## La₂Sb (space group P4/nmm)
r2SCAN+rVV10 results
E above hull: 39 meV per atom
atomisation energy per atom: 4.80 eV per atom
electronic density of states at the Fermi level N(EF): 0.59 per eV per atom
Sommerfeld parameter γ from the bare DOS at EF: 4.17 mJ/(mol K²)
mass density: 6.72 g cm⁻³
spin-orbit-corrected formation energy per atom: -1.054 eV per atom
expt.: La2Sb (I4/mmm): density 6.87 g/cm³ (298 K, X-ray density), formation enthalpy -293.8 kJ/mol (300 K, direct-reaction isoperibol calorimetry)

## Y₆Rh₅Ag (space group Immm)
r2SCAN meta-GGA results
E above hull: 13 meV per atom
atomisation energy per atom: 5.34 eV per atom
electronic density of states at the Fermi level N(EF): 0.52 per eV per atom
Sommerfeld parameter γ from the bare DOS at EF: 14.8 mJ/(mol K²)
mass density: 7.80 g cm⁻³

## Mg₁₄FeSn (space group Amm2)
r2SCAN meta-GGA results
E above hull: 100 meV per atom
atomisation energy per atom: 1.94 eV per atom
electronic density of states at the Fermi level N(EF): 0.39 per eV per atom
Sommerfeld parameter γ from the bare DOS at EF: 14.9 mJ/(mol K²)
mass density: 2.47 g cm⁻³
spin-orbit-corrected formation energy per atom: 0.051 eV per atom

## ScAlGe (space group Cmcm)
r2SCAN meta-GGA results
E above hull: 0.0 meV per atom
atomisation energy per atom: 4.47 eV per atom
electronic density of states at the Fermi level N(EF): 0.31 per eV per atom
Sommerfeld parameter γ from the bare DOS at EF: 2.19 mJ/(mol K²)
mass density: 4.48 g cm⁻³